Computed values

rorisite (CaFCl), under 2 GPa pressure by LDA -> atomic volume 15.6 Å³/atom [measured: CaFCl (P4/nmm) at ambient pressure: volume 17.23 Å³/atom (diffraction)]
Eu₂NBr (R-3m) by r²SCAN -> atomic volume 22.5 Å³/atom
KLuCr₂O₈ (I-4) by r²SCAN -> atomic volume 12.5 Å³/atom
Ca3In2Si3O12 (Ia-3d) by r²SCAN -> atomic volume 11.7 Å³/atom [measured: volume 11.74 Å³/atom (diffraction)]
Ba₄Al₁₁Sn₁₂ (I-43m) by r²SCAN+rVV10 -> atomic volume 28.8 Å³/atom
BiAs3Te6 (R-3m) by r²SCAN+rVV10 -> atomic volume 29.7 Å³/atom
NbBr₂Cl₂ (Immm) by r²SCAN+rVV10 -> atomic volume 26.6 Å³/atom
spinel MgGa2O4 (Fd-3m) by PET-MAD-S 1.6 (machine-learned potential) -> atomic volume 10.4 Å³/atom